formula, space group, case, theory, remark, result, measured
Ni3Cu2Al2 intermetallic, C2/m, -, r2SCAN, -, formation energy -0.32 eV per atom, -
Ni3Si(100) deposited on CaO(100), -, -, r2SCAN+rVV10, this method failed a lab check: work of separation, work of separation 1.33 J/m², -
MgCd intermetallic, Pmma, -, r2SCAN, -, shear modulus 28 GPa; Young's modulus 70 GPa, -
Ho2Te3, Fddd, -, r2SCAN+rVV10, -, distance to the next valence band 0.00 eV, -
B4 zinc(II) oxide, -, Cu atom occupying a Zn lattice site paired with a N atom occupying an O lattice site (Cu_{Zn}–N_{O}), r2SCAN, -, metastable transition level above valence band (+1/0) 0.18 eV, -
MgPdPt2B, P4/mmm, -, r2SCAN, -, nearest neighbours (Pt–B) 2.07 Å; nearest neighbours (Pd–B) 2.13 Å; nearest neighbours (Mg–Pd) 2.92 Å, -
TiCoRhSi, F-43m, -, r2SCAN, -, permittivity at 633 nm (ε1) 23; permittivity at 633 nm (ε2) 14, -
Ag5Al4, P63/mcm, -, PBEsol, -, formation energy -0.02 eV per atom, -
BaYAgS3, C2/m, -, r2SCAN+rVV10, -, formation energy -1.91 eV per atom, -
barium silver rhodium chloride (BaAg2RhCl8), P-1, -, HSE06, -, sizes of the largest moments within atomic spheres (Ag) 0.19 μB, -
Zn4S3Se, Pmm2, -, PBEsol, -, static dielectric constant 9.4, -
LaGaOS2, Pbcm, free carriers (electrons), r2SCAN + SOC, -, highest power factor over relaxation time (300 K) 3.7 ×10¹⁰ W/(m K² s); highest power factor over relaxation time (600 K) 9.0 ×10¹⁰ W/(m K² s); highest power factor over relaxation time (900 K) 13 ×10¹⁰ W/(m K² s), -
chalcopyrite zinc tin phosphide, -, "C atom occupying a P lattice site (C_{P}), in the growth that favours it most", r2SCAN with HSE06 band edges, -, formation energy with Fermi level at valence band top (charge 0) 3.06 eV; formation energy with Fermi level at valence band top (charge -1) 3.10 eV, -
silver platinum selenide (AgPt2Se3), P-3m1, -, r2SCAN, -, highest phonon frequency 236 cm-1; mean phonon frequency 144 cm-1; Debye temperature of the mean phonon frequency 276 K; widest phonon gap 0 cm-1; zero point energy 26.8 meV/atom; isochoric specific heat at 298 K 0.194 J/(g K), -
Pd3AuZn4 intermetallic, P4/mmm, -, r2SCAN, -, interband ε2 (0.5 eV) 94; interband ε2 (0.75 eV) 38; interband ε2 (1 eV) 20; interband ε2 (1.25 eV) 9.5; interband ε2 (1.5 eV) 7.5; interband ε2 (2 eV) 5.9, -
BaMgAg2V2O8, P-3, +0.8% uniaxial strain along [0001], HSE06+BSE, -, binding energy of the lowest direct exciton 1.027 eV; energy of the lowest bright exciton 3.725 eV; refractive index at 589 nm with excitons 2.170, -
Sr-terminated SrHfO3(010) with a W(110) overlayer, -, -, r2SCAN+rVV10 with HSE06 band edges, -, electron barrier 1.54 eV, -
Hf2FePdCu2Al2, Pmm2, "neutral vacancy on the Hf sublattice (V_{Hf}), 32-atom cell, from the pure elements", r2SCAN, -, formation energy 2.22 eV, -
europium(III) phosphate, P21/c, -, vdW-DF2, -, volume 12.9 Å³ per atom, volume = 11.57 Å³/atom (diffraction)
indium(III) antimonide-IV, Cmcm, (0 0 1) surface plane, r2SCAN+rVV10, -, work function 4.64 eV, "InSb (F-43m): work function = 4.77 eV (300 K, photoelectric emission)"
low-temperature monoclinic BaBiO3, P21/c, electrons, r2SCAN + SOC, "The undoped crystal's own electrons and holes change the coefficient by 10 μV/K or more up to 10¹⁸ per cm³ at 300 K, up to 10¹⁹ at 600 K and up to 10²⁰ at 900 K, and the second set's often at heavier doping and lower temperature too. Those values hang on the gap, and on giving electrons and holes the same relaxation time. r2SCAN usually makes a gap too narrow. HSE06 gives these bands a gap of 0.60 eV", highest power factor over relaxation time (300 K) 6.3 ×10¹⁰ W/(m K² s); highest power factor over relaxation time (600 K) 22 ×10¹⁰ W/(m K² s); highest power factor over relaxation time (900 K) 41 ×10¹⁰ W/(m K² s), -
NbRh3/ZnS(001) interface, -, -, r2SCAN, -, interface energy 0.86 J/m², -
Ti3CrRh2 intermetallic, P4/mmm, -, r2SCAN, -, plasma frequency 3.83 eV; rms Fermi velocity 3.60 ×10⁵ m/s; resistivity times mean free path 12.8 ×10⁻¹⁶ Ω m²; lowest plasma frequency 2.69 eV; highest plasma frequency 4.28 eV; resistivity times mean free path along best axis 10.4 ×10⁻¹⁶ Ω m², -
ThB4O8, C2/c, -, r2SCAN, -, electronic permittivity 3.58; ionic permittivity 9.43; refractive index 1.89; birefringence 0.037; reflectance below the gap 0.095; electronic polarisability 12.4 Å³ per formula unit, -
Fd-3m Si(100) on Pnma Sr2Si(100), -, -, r2SCAN+rVV10 with HSE06 band edges, -, valence offset (film less substrate) -0.20 eV; conduction offset (film less substrate) 0.12 eV, -
Co3Pt12Cu intermetallic, P4/mmm, -, r2SCAN, -, magnetic moment 0.57 μB per atom, -
C24H28EuLiN8S4, C2, -, r2SCAN+rVV10, -, magnetisation 0.098 T, -
Pt5CuSi, P4/mmm, on the lattice of Pt5AgSi, SG4, -, calculated band gap 0.00 eV, -
SrSc2Pt9, R-3m, -, r2SCAN, -, wavelength (dip in reflectance) 410 nm; reflectance (dip in reflectance) 57 %, -
lithium tantalate, P213, -, r2SCAN, -, bulk over shear modulus 2.09; longitudinal sound speed 5.37 km/s; transverse sound speed 2.90 km/s; mean sound speed 3.24 km/s; Debye temperature 438 K; minimum lattice thermal conductivity 1.3 W/(m K), "LiTaO3 (R3c): longitudinal speed of sound = 6.16 km/s, Debye temperature = 504 K (single crystal, from elastic constants, tantalum-rich crystal, from measured elastic constants); LiTaO3 (trigonal, R3c): transverse speed of sound = 3.514 km/s (298 K, Hill average of single-crystal elastic constants)"
Sc4RhPd2Zn intermetallic, R-3m, -, r2SCAN, -, field gradient Vzz (Zn) 0.18 ×10²¹ V/m²; field gradient's asymmetry (Zn) 0.00; quadrupole coupling size (Zn) 0.526 MHz; highest NQR line (Zn) 0.158 MHz, -
Janus SnSeS, P3m1, Se self-interstitial (Se_{i}), r2SCAN+rVV10 with HSE06 band edges, further charges may be stable, zero phonon line (electron capture at charge +3) 1.06 eV; relaxation energy (electron capture at charge +3) 0.22 eV; mean phonon energy (electron capture at charge +3) 19 meV; lower bound on the Huang Rhys factor (electron capture at charge +3) 11.3; classical barrier to nonradiative capture (electron capture at charge +3) 0.80 eV; emission peak if radiative (electron capture at charge +3) 0.84 eV, -